Simulation summary

rhombohedral ordered Mg0.2Zn0.8Se0.4Te0.6 [#160] by OFR2 => volume 27 Å^3/atom
Ba3NiNb2O9 [P-3m1] by r2SCAN+U => calculated Eg^dir 3.50 eV
rhombohedral gallium chromium fluoride GaCrF6 [#148] by r2SCAN+U => net magnetic moment μ 0.4 μ_B/atom
cubic intermetallic MnCo [#221] by HSE (remark: doubtful; without LO-TO splitting) => highest Γ-point phonon frequency 246 1/cm
monoclinic intermetallic Cu5In [#12], +3% equibiaxial strain in (001) by LDA (VWN) => mean density of states in a window of roughly ±0.2 eV centred on EF 0.319 states/eV per atom
rhombohedral lanthanum niobium phosphide LaNbP2 [#166] by PET-MAD-S 1.6 (machine-learned potential) => bulk elastic modulus 103 GPa
tetragonal strontium ruthenium iridium oxide Sr8RuIr3O16 [#82] by HSE => calculated bandgap 1.0 eV
tetragonal intermetallic Nb2MnPt9 [#123] by OFR2 => mean density of states in a window of roughly ±0.4 eV centred on EF 0.552 states/eV per atom, spin polarisation in the vicinity of the Fermi level 1.17 %, largest local spin magnetic moment μ_spin 4.107 μB
triclinic ScInTeS5 [#1] by r²SCAN => CBM effective mass 1.13 mₑ
rhombohedral intermetallic ScNbNi2Sn2 [#160] by r²SCAN => nearest-neighbour Nb–Ni distance 2.49 Å, nearest-neighbour Ni–Sn distance 2.54 Å, nearest-neighbour Sc–Ni distance 2.63 Å
rhombohedral BiInSi2Te6 [#146] by r2SCAN+rVV10 => theoretical density 5.88 g/cm³, formation energy ΔEcp relative to the most competing phases -1 meV/atom, E_coh per atom 3.25 eV per atom
orthorhombic titanium beryllium silicide Ti3Be2Si3 [#63] by r²SCAN => net magnetic moment μ 0.0 μ_B/atom
tetragonal intermetallic HfPt6Ag [#123], neutral missing Pt atom (next to 4 Ag and 8 Pt), 32-atom simulation cell, with respect to the elemental phases by r²SCAN => formation enthalpy 1.5 eV
monoclinic barium strontium tungsten oxide Ba2SrWO6 [#12] by r²SCAN => Sr quadrupolar coupling magnitude 19.3 MHz, highest nuclear quadrupole resonance frequency of strontium 3.13 MHz, W-site Vzz 1.71 ×10²¹ V/m², quadrupole asymmetry parameter for tungsten 0.86
K2LiVCl6 [Fm-3m] by r2SCAN+U => energy separation to the next valence band of the same spin 0.01 eV
cubic intermetallic Ca2PdRh [#225] by PET-OMat-S (machine-learned potential) => lowest q = 0 optical phonon frequency ν_opt (minus sign if imaginary) 82.70 1/cm
tetragonal lithium lanthanum aluminum oxide Li2LaAlO4 [#121] by an estimate of Ce³⁺'s light (PBEsol ΔSCF and a learned potential's force constants) => predicted Stokes shift ΔS of the Ce³⁺ activator 0.20 eV, predicted full width at half maximum of each of the two Ce³⁺ emission sub-bands at 300 K 184 meV
rhombohedral ordered Mg0.25Cd0.75Te0.25Se0.75 [#160] by r²SCAN => CBM effective mass 0.13 mₑ
CoNi3Si8 [Pm-3m], dilute As solute by r²SCAN (remark: it replaces Si) => ΔH_sol at saturation 1.08 eV, solute-induced volume change 6.4 Å³ per solute atom
triclinic C4Cl4S3 [#2], at 3 GPa by CAM-B3LYP => calculated Eg^dir 5.885 eV
trigonal ordered Na0.5Li0.5BeSb [#164], under uniaxial strain of +2.4% in the [11-20] direction by GGA-PBEsol => lowest q = 0 optical phonon frequency ν_opt (minus sign if imaginary) 49.77 1/cm
tetragonal strontium rhodium iridium silicide Sr2RhIr3Si4 [#115] by r²SCAN => Sr-site Vzz 2.18 ×10²¹ V/m², quadrupole asymmetry parameter for strontium 0.30, Sr quadrupolar coupling magnitude 16.1 MHz, highest nuclear quadrupole resonance frequency of strontium 2.66 MHz, quadrupole asymmetry parameter for rhodium 0.00
Xe (110) (Fm-3m)/CuInS2 (110) (I-42d) heterojunction by r2SCAN+rVV10 with HSE06 band edges => VBO (Xe − CuInS2) -2.65 eV, CBO (Xe − CuInS2) 3.13 eV
monoclinic lithium strontium yttrium telluride LiSr2YTe4 [#10] by r2SCAN shifted to the HSE06 gap with spin–orbit coupling => calculated onset energy in excess of the band gap Eg 1.17 eV, direct optical absorption onset E_onset at 10 μm⁻¹ 2.76 eV, α at 589 nm (direct transitions only) 0.33 per μm, ideal solar conversion efficiency of a 0.5 micron thick PV cell without phonon-assisted absorption 10.7 %
orthorhombic intermetallic Hf3Os [#71] by r²SCAN => theoretical density 15.49 g/cm³, formation energy ΔEcp relative to the most competing phases 27 meV/atom, E_coh per atom 7.20 eV per atom, density of states at the Fermi energy 0.78 per eV per atom
intermetallic TaRh, (001) film, ~11 Å thick ({0001} of the parent hexagonal lattice), outermost Rh replaced by Cu by PBEsol+DMFT => largest lasting magnetic moment of any d shell in the paramagnetic regime 0.053 μB, largest instantaneous d-electron local moment 1.263 μB, quasiparticle mass renormalisation 1.016
tetragonal intermetallic Mg4RhCu3 [#123] by r²SCAN => E_form -0.2 eV per atom
monoclinic intermetallic Sc8NiSn2 [#12] by r²SCAN => total spin moment (SOC included) 1.77 μB per formula unit
monoclinic lithium tin selenide Li2SnSe3 [#9] by r2SCAN+rVV10 => bulk elastic modulus 30 GPa
rhombohedral LaBi2Te4I [#160] by optB86b-vdW => E_form -0.6 eV per atom
CePtNi3Pd [Imma] by SevenNet-0 (machine-learned potential) => bulk elastic modulus 152 GPa
monoclinic La2N2Se [#15], holes by HSE06 with spin–orbit coupling => absolute Seebeck coefficient S(T = 600 K) at doping level N = 1e+18 cm⁻³ 672 μV/K, absolute Seebeck coefficient S(T = 600 K) at doping level N = 1e+19 cm⁻³ 473 μV/K, absolute Seebeck coefficient S(T = 600 K) at doping level N = 1e+20 cm⁻³ 277 μV/K, absolute Seebeck coefficient S(T = 600 K) at doping level N = 1e+21 cm⁻³ 101 μV/K